Computed values

orthorhombic trititanium pentaoxide in Immm | r2SCAN+rVV10 | V/N: 11 A^3/atom [lab value: Ti3O5 (Cmcm): volume = 10.77 Å³/atom (diffraction)]